DFT results

## trigonal BInNP (space group P3m1)
DFT-PBEsol results
lowest optical phonon frequency at Γ (imaginary shown as negative): 128.0 cm⁻¹
αV/3 (300 K): 4.355 ppm/°C
CTE perpendicular to c at 300 K: 5.154 ppm/°C
CTE ∥ c at 300 K: 2.757 ppm/°C
Grüneisen coefficient at a temperature of 300 K: 0.822
constant-pressure heat capacity (Cp) at 300 K: 70.84 J/(mol K)

## fluorite-type PtAl2 (space group Fm-3m)
DFT-PBEsol results
lowest optical phonon frequency at Γ (imaginary shown as negative): 238.8 cm⁻¹
αV/3 (300 K): 8.174 ppm/°C
Grüneisen coefficient at a temperature of 300 K: 1.537
constant-pressure heat capacity (Cp) at 300 K: 69.51 J/(mol K)
third-law entropy at 298.15 K: 87.93 J/(mol K)

## tetragonal TiPd3 intermetallic (space group I4/mmm), temperature: 300
self-consistent phonons (a learned potential corrected by PBEsol, on DFT's structure as the potential relaxed it when warm) results
SCPH phonon entropy at 300 K using a machine-learned potential corrected to PBEsol: 132.4 J/(mol K)
dynamical stabilization temperature (SCPH, PBEsol-corrected potential): 0.0 K

## Li2Tl (space group Cmcm)
r2SCAN, harmonic, at constant volume results
molar heat capacity at constant volume at 298 K (harmonic, r²SCAN): 68.1 J/(mol K)

## tetragonal calcium nickel germanide CaNi2Ge2 (space group I4/mmm)
DFT-PBEsol results
lowest optical phonon frequency at Γ (imaginary shown as negative): 79.17 cm⁻¹
αV/3 (300 K): 14.69 ppm/°C
Grüneisen coefficient at a temperature of 300 K: 1.772
constant-pressure heat capacity (Cp) at 300 K: 121.70 J/(mol K)
third-law entropy at 298.15 K: 165.05 J/(mol K)

## cubic zinc cadmium selenide ZnCd3Se4 (space group P-43m)
PET-OMAD-S (machine-learned potential) results
αV/3 (300 K): 3.934 ppm/°C
Grüneisen coefficient at a temperature of 300 K: 0.426
constant-pressure heat capacity (Cp) at 300 K: 192.16 J/(mol K)
third-law entropy at 298.15 K: 330.56 J/(mol K)

## rhombohedral potassium yttrium oxide KYO2 (space group R-3m)
DFT-PBEsol results
third-law entropy at 298.15 K: 95.56 J/(mol K)

## B2 RuZr (space group Pm-3m)
DFT-PBEsol results
αV/3 (300 K): 6.416 ppm/°C
Grüneisen coefficient at a temperature of 300 K: 1.645
constant-pressure heat capacity (Cp) at 300 K: 47.94 J/(mol K)
third-law entropy at 298.15 K: 63.36 J/(mol K)

## BaSr2Hg3 (space group P-3m1)
PET-OMAD-S (machine-learned potential) results
αV/3 (300 K): 25.43 ppm/°C
Grüneisen coefficient at a temperature of 300 K: 1.704
constant-pressure heat capacity (Cp) at 300 K: 154.02 J/(mol K)
third-law entropy at 298.15 K: 336.90 J/(mol K)

## Li3NdBi2 (space group P-3m1)
PBEsol, quasi-harmonic to first order, at constant pressure results
Cp at 300 K (PBEsol): 141.6 J/(mol K)

## orthorhombic LuY2Tc intermetallic (space group Pnma)
a learned potential, quasi-harmonic to first order, at constant pressure, on a structure that the potential relaxed and DFT didn't results
heat capacity at constant pressure at 300 K by a learned potential: 98.0 J/(mol K)

## orthorhombic holmium magnesium oxide HoMgO3 (space group Pnma), element: O
r2SCAN, harmonic results
r2SCAN ratio of the top to the bottom of the first phonon gap (1 if gapless): 1
zero-point energy EZP from r2SCAN phonons: 58.4 meV/atom
lattice vibrational entropy (r2SCAN, T = 298 K): 104.5 J/(mol K)
centroid of the r2SCAN partial phonon DOS of O: 373 cm⁻¹
oxygen mean force constant ⟨F⟩ calculated with r2SCAN: 143 N/m
r2SCAN rms vibrational amplitude of O per Cartesian direction at 0 K: 0.0572 angstrom

## ScReAl (space group Imma)
PBEsol, quasi-harmonic to first order, at constant pressure, with the electrons' part, if any results
Cp at 300 K (PBEsol): 70.5 J/(mol K)

## BaTa2O6 (space group Fm-3m)
PET-OMAD, quasi-harmonic to first order, at constant pressure (on a structure that the potential relaxed and DFT didn't) results
heat capacity at constant pressure at 300 K by a learned potential: 180.0 J/(mol K)

## orthorhombic sodium hafnium zirconium nitride NaHfZr2N4 (space group Cmmm)
a learned potential, quasi-harmonic to first order, at constant pressure, on a structure that the potential relaxed and DFT didn't results
heat capacity at constant pressure at 300 K by a learned potential: 157.6 J/(mol K)

## rock-salt barium sulfide (BaS), at a pressure of 1 GPa
DFT (LDA) results
average high-frequency dielectric constant: 5.216
αV/3 (300 K): 10.36 ppm/°C
Grüneisen coefficient at a temperature of 300 K: 1.324
constant-pressure heat capacity (Cp) at 300 K: 48.42 J/(mol K)
third-law entropy at 298.15 K: 76.04 J/(mol K)
long-wavelength refractive index n∞ averaged over polarisation directions: 2.284
expt.: BaS (Fm-3m) at ambient pressure: heat capacity 49.4 J/(mol K) (298.15 K, evaluated compilation), refractive index 2.16 (at 590 nm); BaS (cubic, Fm-3m) at ambient pressure: linear thermal expansion coefficient 12 10⁻⁶/K (298 to 1273 K), standard entropy 78 J/(mol K); BaS (rock-salt, Fm-3m) at ambient pressure: electronic permittivity 4.5

## cubic TiTc2Al intermetallic (space group Fm-3m)
PET-OMAD, quasi-harmonic to first order, at constant pressure (on a structure that the potential relaxed and DFT didn't) results
heat capacity at constant pressure at 300 K by a learned potential: 91.6 J/(mol K)

## trigonal rubidium gold selenide RbAu3Se2 (space group P-3m1), element: Rb
PBEsol, harmonic results
ω_upper/ω_lower for the first phonon band gap (PBEsol, 1 if none): 1.94
E_ZPE from PBEsol phonons: 17.9 meV/atom
vibrational contribution to the entropy at T = 298 K from DFT-PBEsol: 313.8 J/(mol K)
PBEsol rubidium phonon band center: 52 cm⁻¹
PBEsol average force constant of rubidium: 15 N/m
PBEsol rms displacement of Rb along one axis at 0 K: 0.0652 angstrom

## trigonal zirconium palladium phosphide ZrPd2P2 (space group P-3m1)
a learned potential, harmonic, at constant volume, on a structure that the potential relaxed and DFT didn't results
harmonic heat capacity at 298 K by a learned potential: 113.5 J/(mol K)

## Th3As4 (space group I-43d)
PBEsol, quasi-harmonic to first order, at constant pressure, with the electrons' part, if any results
Cp at 300 K (PBEsol): 170.8 J/(mol K)

## rhombohedral thallium lanthanum oxide TlLaO2 (space group R-3m)
PBEsol, harmonic, at constant volume results
vibrational heat capacity at 298 K from PBEsol harmonic phonon calculations: 89.6 J/(mol K)

## cubic WOs2Zn intermetallic (space group Fm-3m), element: Zn
PBEsol, harmonic, at constant volume results
vibrational heat capacity at 298 K from PBEsol harmonic phonon calculations: 94.8 J/(mol K)

## wurtzite boron phosphide (BP) (space group P6_3mc), at a pressure of 8 GPa
PET-OMAD-S (machine-learned potential) results
lowest optical phonon frequency at Γ (imaginary shown as negative): 178.4 cm⁻¹
αV/3 (300 K): 1.609 ppm/°C
CTE perpendicular to c at 300 K: 0.935 ppm/°C
CTE ∥ c at 300 K: 2.955 ppm/°C
Grüneisen coefficient at a temperature of 300 K: 0.425
constant-pressure heat capacity (Cp) at 300 K: 29.14 J/(mol K)
expt.: BP (zinc blende, F-43m) at ambient pressure: linear thermal expansion coefficient 3.2 10⁻⁶/K (300 K, single-crystal XRD plus neutron powder diffraction); BP (zincblende, F-43m) at ambient pressure: linear thermal expansion coefficient 3.65 10⁻⁶/K, heat capacity 30.25 J/(mol K) (298.15 K)

## MoAl11 (space group P-31m)
PBEsol, quasi-harmonic to first order, at constant pressure, with the electrons' part, if any results
Cp at 300 K (PBEsol): 282 J/(mol K)